| compound | space group | case | theory | remark | result | experiment |
|---|---|---|---|---|---|---|
| B2 RuAl | Pm-3m | - | PBE | - | electronic DOS in a window of about ±0.2 eV centered on the Fermi energy 0.781 states/eV per atom; Fermi velocity averaged over the Fermi surface 5.634 10⁵ m/s; direction-averaged ωp 7.856 eV; direction-averaged ρλ 5.536 10⁻¹⁶ Ω m² | - |
| LaBO3 | #62 | - | r2SCAN+rVV10 | - | formation energy from the elements -3.39 eV per atom | - |
| Sr2Tl5In | #38 | - | r2SCAN | - | total magnetic moment per atom 0.00 μB/atom | - |
| HfZrGeSi | #123 | - | LDA | - | formation energy from the elements -0.72 eV per atom | - |
| LaCuOSe | #129 | neutral La vacancy, 32-atom cell, μi = μi(pure element) | PBE | - | ΔEf 8.00 eV | - |
| PaO2(IO3) | #33 | - | HSE06 | - | calculated electronic band gap 4.90 eV | - |
| HfTi7Si8 | Pmmm | - | LAK | - | calculated electronic band gap 0.00 eV | - |
| RbO3Cl | #160 | - | PBEsol | - | min. optical phonon freq. at Γ (imag. as negative) 74.26 1/cm | - |
| K3PrS3 | #161 | gap: HSE06, wavelength: 589, thickness: 500 | PBE with independent particles and HSE06's gap, where absorption reaches 1 per μm | by direct transitions alone, 0.15 eV above the indirect gap | photon energy at α = 1 × 10⁴ cm⁻¹ 3.27 eV | - |
| GaAs | - | - | PBE | - | mean atomic volume 23.8 A^3/atom | volume = 22.59 Å³/atom (diffraction) |
| FeMoO4 | #109 | - | r2SCAN+U | - | calculated electronic band gap 1.24 eV | - |
| ScIrS | #216 | - | r2SCAN | - | mean atomic volume 17.6 A^3/atom | - |
| CrSb2S4I | #12 | - | r2SCAN+rVV10 | - | formation energy from the elements -0.54 eV per atom | - |
| MgZn2O3 | #156 | uniaxial [0001] strain of +1% | PBEsol | - | C33 229.6 GPa; C44 34.25 GPa; E_strained − E_unstrained 0.475 meV/atom; axial stress under uniaxial loading (tensile positive) 1.783 GPa; VRH Poisson's ratio 0.361; polycrystalline longitudinal elastic wave velocity vl 6.330 km/s | - |
| Zr2TiN3 | P-3m1 | (10-10) surface, 8.2 Å film | PBE | - | electronic DOS in a window of about ±0.2 eV centered on the Fermi energy 0.542 states/eV per atom | - |
| RbSe2 | #139 | - | PBEsol | - | electronic DOS in a window of about ±0.2 eV centered on the Fermi energy 0.991 states/eV per atom; Fermi velocity averaged over the Fermi surface 2.902 10⁵ m/s; direction-averaged ωp 2.871 eV; Drude ħω_p (ab-plane component) 1.996 eV; c-axis unscreened plasma energy 4.095 eV; direction-averaged ρλ 19.98 10⁻¹⁶ Ω m² | - |
| Cr2BPS6 | #11 | - | PBE | - | calculated density 2.72 g/cc; ΔE vs. competing phases -50 meV/atom; atomization energy per atom 4.23 eV per atom | - |
| ordered Cs0.75K0.25Cl | #221 | - | PET-OMAD-S (machine-learned potential) | - | modulus of rigidity (Hill average) 6.89 GPa; E_VRH 17.66 GPa; maximum zone-centre phonon frequency ω_max of the modelled cell 120.9 1/cm; alloy formation enthalpy from the Fm-3m parent compounds KCl and CsCl 23.39 meV/atom; VRH Poisson's ratio 0.282; polycrystalline longitudinal elastic wave velocity vl 2.712 km/s | - |
| KCo2O3 | #9 | - | r2SCAN+U | - | formation energy from the elements -1.35 eV per atom | - |
| RbBr2F | #194 | - | r2SCAN | - | total magnetic moment per atom 0.00 μB/atom | - |
| PbSn2O3 | #11 | two-dimensional (2D) nanosheet, 2L | LDA | - | cleaving energy 0.48 J/m2 | - |
| BaPbBiTaO6 | #146 | - | HSE06 | - | calculated Eg^dir 3.60 eV | - |
| ordered Ga0.25Al0.75As | #215 | - | PBEsol | - | calculated electronic band gap 1.05 eV | Ga0.25Al0.75As (alloy, F-43m): band gap = 2.0 eV (300 K, indirect, Schottky barrier photoresponse) |
| orthorhombic InS | Pnnm | (010) surface, 10.7 Å film | PBEsol | - | nearest-neighbor distance averaged over all atoms 2.569 Å; height difference between the highest and lowest nuclei in the film 7.980 Å; shortest interatomic distance 2.528 Å | - |
| K3VO4 | #121 | - | r2SCAN+D3 | - | calculated density 2.66 g/cc; ΔE vs. competing phases 44 meV/atom | - |
| TiWO4 | #12 | - | r2SCAN | - | total magnetic moment per atom 0.00 μB/atom | - |
| ThGeTe | Pnma | - | r2SCAN+rVV10 | - | calculated density 8.76 g/cc; ΔE vs. competing phases 18 meV/atom; atomization energy per atom 5.44 eV per atom; N(EF) 0.08 per eV per atom | ThGeTe (tetragonal): density = 8.97 g/cm³ (powder, X-ray density) |
| BaNi2As2(111) surface | #123 | - | r2SCAN | - | work function φ 3.56 eV | - |
| layered LiCoO2 | R-3m | - | PBE | - | calculated electronic band gap 1.02 eV | - |
| VMoN2 | #187 | - | PBEsol | - | intrinsic resistivity at 300 K 35.0 μΩ-cm | - |
| CsGaO2 | #46 | - | r2SCAN | - | calculated density 5.46 g/cc; atomization energy per atom 4.28 eV per atom | - |
| GdBi2O4Cl | P4/mmm | - | r2SCAN+rVV10 | - | maximum on-site magnetic moment 6.89 μ_B; magnetization 0.00 T; energy by which FM order is favored over the best competing order -1 meV per magnetic atom | - |